{"compound": "glassy 21.3B2O3-20.6Al2O3-41.1GeO2-17SiO2 (mol%)", "method": "r2SCAN with HSE06's shift", "remark": "a learned potential made the glass", "calculated Tauc gap [eV]": 5.268, "refractive index at 633 nm": 1.569}
{"compound": "orthorhombic MgSiN2", "space_group": "Pna21", "system": "Si on Mg's site", "method": "DD-RSH-CAM", "transition level above valence band (-2/-4) [eV]": 6.43, "transition level below conduction band (-2/-4) [eV]": 0.01}
{"compound": "CuGa(S1−xSex)2 (x = 0.375)", "space_group": "#122", "system": "random substitutional alloy", "method": "DFT-r2SCAN", "mean nearest neighbour distances (Cu–S) [Å]": 2.29, "mean nearest neighbour distances (Cu–Se) [Å]": 2.42, "mean nearest neighbour distances (Ga–S) [Å]": 2.31, "mean nearest neighbour distances (Ga–Se) [Å]": 2.41}
{"compound": "ScRu2Si", "space_group": "P4/mmm", "method": "DFT-r2SCAN", "field gradient Vzz (Sc) [×10²¹ V/m²]": 0.66, "field gradient's asymmetry (Sc)": 0.00, "quadrupole coupling size (Sc) [MHz]": 3.50, "highest NQR line (Sc) [MHz]": 0.750, "field gradient Vzz (Ru) [×10²¹ V/m²]": -4.88, "field gradient's asymmetry (Ru)": 0.11}
{"compound": "Sr2SnGeTe5", "space_group": "Cmc21", "method": "DFT-HSE06", "calculated band gap [eV]": 0.0}
{"compound": "Co4NbSc", "space_group": "#216", "system": "-1% biaxial strain in the (110) plane", "method": "DFT-HSE06", "lowest optical phonon at the zone centre (negative if imaginary) [cm⁻¹]": 43.36}
{"compound": "CrSeBr", "space_group": "#156", "method": "r2SCAN+rVV10", "hole mass (in the ab plane) [m_e]": 2.7, "hole mass (along c) [m_e]": 0.86}
{"compound": "ZnRuFe2N", "space_group": "#123", "method": "DFT-r2SCAN", "reflectance (450 nm) [%]": 51, "reflectance (550 nm) [%]": 51, "reflectance (633 nm) [%]": 55, "reflectance (650 nm) [%]": 56}
{"compound": "MoCr2SiO6", "space_group": "#1", "system": "at 600 K", "method": "r2SCAN+U", "frequency below which heat is carried in 100 nm grains (50%) [cm-1]": 108, "frequency below which heat is carried in 100 nm grains (90%) [cm-1]": 241}
{"compound": "Si2CO6", "space_group": "P21/c", "method": "r2SCAN+rVV10", "volume [Å³/atom]": 14}
{"compound": "GdFeO3-type VLaO3", "method": "r2SCAN+U", "largest atomic moment [μB]": 1.47, "magnetisation [T]": 0.00, "lead of parallel spins over the best other order [meV per magnetic atom]": -25, "measured": "ordered moment = 1.3 μB (distorted perovskite, for V, neutron scattering)"}
{"compound": "SnMgCu2Se4", "space_group": "#31", "system": "recoil-free γ-ray resonance absorption by tin-119", "method": "DFT-r2SCAN", "isomer shift against CaSnO3 or SnO2 (Sn) [mm/s]": 1.85, "quadrupole splitting (Sn) [mm/s]": -0.07, "field gradient Vzz (Sn) [×10²¹ V/m²]": 0.81, "field gradient's asymmetry (Sn)": 0.70}
{"compound": "K2Pu2HfSe6", "space_group": "C2/m", "method": "r2SCAN+rVV10", "electron mass (along a) [m_e]": 26, "electron mass (along b) [m_e]": 50}
{"compound": "SnCrInF6", "space_group": "#156", "method": "DFT-HSE06", "calculated band gap [eV]": 3.5}
{"compound": "chernovite-(Y) (YAsO4)", "system": "vacancy on the O sublattice (V_O)", "method": "r2SCAN with HSE06 band edges", "remark": "further charges may be stable", "zero phonon line (electron capture at charge +1) [eV]": 4.30, "relaxation energy (electron capture at charge +1) [eV]": 1.15, "mean phonon energy (electron capture at charge +1) [meV]": 67, "lower bound on the Huang Rhys factor (electron capture at charge +1)": 17.1, "classical barrier to nonradiative capture (electron capture at charge +1) [eV]": 2.16, "emission peak if radiative (electron capture at charge +1) [eV]": 3.15}
{"compound": "BeGeN2", "space_group": "I-42d", "system": "interstitial N", "method": "r2SCAN with HSE06 band edges", "zero phonon line (electron capture at charge +1) [eV]": 2.32, "relaxation energy (electron capture at charge +1) [eV]": 1.03, "emission peak if radiative (electron capture at charge +1) [eV]": 1.29, "emission width at 300 K (electron capture at charge +1) [eV]": 0.70}
{"compound": "Pbcn AlTaO4(010) on Fm-3m K2O(110)", "method": "r2SCAN+rVV10 with HSE06 band edges", "valence offset (film less substrate) [eV]": -0.49, "conduction offset (film less substrate) [eV]": 1.28}
{"compound": "P63/mmc BN(0001) on P42/mnm MgF2(110)", "method": "r2SCAN+rVV10", "work of separation [J/m²]": 0.27, "shortest distance across [Å]": 2.70, "interface dipole [eV]": -0.14}
{"compound": "InFe2Ba3O8", "space_group": "#164", "method": "r2SCAN+U", "bulk over shear modulus": 2.09, "longitudinal sound speed [km/s]": 5.18, "transverse sound speed [km/s]": 2.80, "mean sound speed [km/s]": 3.12, "Debye temperature [K]": 370, "minimum lattice thermal conductivity [W/(m K)]": 0.95}
{"compound": "TlV3O12Se2", "space_group": "#173", "system": "at 600 K", "method": "r2SCAN+rVV10", "lattice thermal conductivity [W/(m K)]": 0.93, "isotopically pure lattice thermal conductivity [W/(m K)]": 0.94, "lattice thermal conductivity in 100 nm grains [W/(m K)]": 0.91, "lattice thermal diffusivity [mm²/s]": 0.34, "isochoric heat capacity [MJ/(m³ K)]": 2.78, "heat capacity weighted anharmonic linewidth percent of frequency": 7.3}
{"compound": "Zr2Am2O7", "space_group": "#227", "method": "DFT-r2SCAN", "calculated least direct gap [eV]": 0.52, "calculated band gap with spin-orbit coupling [eV]": 0.36}
{"compound": "Co4Si", "space_group": "#87", "method": "DFT-r2SCAN", "mean Bader basin volume (Co) [Å³]": 10.6, "mean Bader basin volume (Si) [Å³]": 11.9}
{"compound": "PtRu(11-20) slab", "space_group": "#166", "system": "8.1 Å film", "method": "DFT-r2SCAN", "density of states within about 0.2 eV of the Fermi level [states/eV per atom]": 1.530}
{"compound": "W3HfN4", "space_group": "#221", "method": "DFT-r2SCAN", "remark": "the magnetic order is undecided", "net moment [μB/atom]": 0.0}
{"compound": "Ru3Zr3Ge2Si", "space_group": "#189", "method": "DFT-r2SCAN", "resistivity times mean free path along worst axis [×10⁻¹⁶ Ω m²]": 50.5}
{"compound": "SnCa", "space_group": "#63", "system": "neutral vacancy on the Ca sublattice (V_Ca), Ca-rich", "method": "DFT-r2SCAN", "unrelaxed formation energy [eV]": 2.10}
{"compound": "Ga2Yb", "space_group": "#194", "method": "DFT-r2SCAN", "interband ε2 (3 eV)": 15, "interband ε2 (5 eV)": 8.0}
{"compound": "MoLa3O7", "space_group": "#19", "method": "r2SCAN+U", "elastic constant (C44) [GPa]": 81.8, "elastic constant (C55) [GPa]": 63.7, "elastic constant (C66) [GPa]": 49.6}
{"compound": "BiMgBa2Sb", "space_group": "#36", "method": "r2SCAN+rVV10", "hole mass (along a) [m_e]": 0.44, "hole mass (along b) [m_e]": 0.70, "hole mass (along c) [m_e]": 1.0}
{"compound": "YGe3", "space_group": "#63", "method": "r2SCAN+rVV10", "bulk modulus [GPa]": 83}
{"compound": "AcSBr", "space_group": "#129", "system": "-2.4% uniaxial strain along [001]", "method": "DFT-r2SCAN", "lowest optical phonon at the zone centre (negative if imaginary) [cm⁻¹]": 64.30, "mean electronic relative permittivity": 4.465, "long-wavelength refractive index (mean over directions)": 2.113, "birefringence (extraordinary less ordinary index)": -0.097}
{"compound": "γ-GaSe", "space_group": "R3m", "system": "Cl on Se's site, site 3a at 0 0 0.48, in the growth that favours it most", "method": "r2SCAN+rVV10 with HSE06 band edges", "formation energy with Fermi level at valence band top (charge +1) [eV]": 0.26, "formation energy with Fermi level at valence band top (charge 0) [eV]": 1.56, "formation energy with Fermi level at valence band top (charge -1) [eV]": 2.53, "formation energy with Fermi level at valence band top (charge -2) [eV]": 4.71, "formation energy with Fermi level at valence band top (charge -3) [eV]": 6.35}